Calculations on FeB-type YPt in Pnma, orthorhombic (structure from r2SCAN relaxation) with RPA yield an energy of formation of -1.32 eV/atom. In the lab, YPt (Pnma) shows a formation enthalpy of -1.078 eV/atom (powder, direct synthesis calorimetry at 1473 K).